Calculated properties

DFT (r2SCAN) run on rhombohedral Y3MgSc3S8 [R-3m] finished: bulk modulus = 89 GPa
DFT (r2SCAN) run on tetragonal SrPd2GeSi [I4mm] finished: bulk modulus = 92 GPa
DFT (r2SCAN) run on monoclinic Zn2GeSiN4 [P2_1] finished: bulk modulus = 200 GPa
hybrid DFT (HSE06) run on tetragonal CaRuNiGa2 [I-4m2] finished: bulk modulus = 86 GPa
DFT-PBEsol run on GeSi5C6 [P-4m2] finished: bulk modulus = 215 GPa
DFT (r2SCAN) run on Cu2GaAlS4 [I-42m] finished: bulk modulus = 88 GPa
r2SCAN+U run on monoclinic CrNbO4 [C2/m] finished: bulk modulus = 179 GPa; vs experimental value: CrNbO4 (alloy, P42/mnm): bulk modulus 180 GPa
DFT (r2SCAN) run on orthorhombic ScTi2N2 [Immm] finished: bulk modulus = 181 GPa
r2SCAN+U run on tetragonal TiNb4O5 [P4/m] finished: bulk modulus = 252 GPa
DFT (r2SCAN) run on BaSrSn2 [Cmcm] finished: bulk modulus = 33 GPa
DFT (r2SCAN) run on monoclinic ZrTa5C5 [C2/m] finished: bulk modulus = 286 GPa
DFT (r2SCAN) run on rhombohedral K7BaLu2B15O30 [R32] finished: bulk modulus = 59 GPa
DFT (r2SCAN) run on cubic TiFe4In [F-43m] finished: bulk modulus = 124 GPa
DFT (r2SCAN) run on orthorhombic RuW3Ni2Ag2Al8 [Fmmm], constrained to the RuW3Ni2Cu2Al8 lattice finished: bulk modulus = 207 GPa
DFT (r2SCAN) run on tetragonal TiWZn [P4/nmm] finished: bulk modulus = 151 GPa
DFT-PBEsol run on tetragonal HfTaGe [I4/mmm] finished: bulk modulus = 169 GPa
r2SCAN+rVV10 run on tetragonal Bi2O2Se [I4/mmm] finished: bulk modulus = 91 GPa
r2SCAN+rVV10 run on orthorhombic Pd3Pb2Sb [Cmc2_1] finished: bulk modulus = 104 GPa
DFT (r2SCAN) run on hexagonal CaZnIn [P6_3/mmc] finished: bulk modulus = 46 GPa
DFT (r2SCAN) run on Nb2V2GeSi [P4mm] finished: bulk modulus = 190 GPa
DFT (r2SCAN) run on tetragonal Ti3Ge [I-4] finished: bulk modulus = 127 GPa
DFT (r2SCAN) run on monoclinic La4Ag2S [C2/m] finished: bulk modulus = 50 GPa
DFT (r2SCAN) run on tetragonal Pd6CuIn [P4/mmm] finished: bulk modulus = 169 GPa
r2SCAN+rVV10 run on monoclinic C13H11N3O3 [Pc] finished: bulk modulus = 15 GPa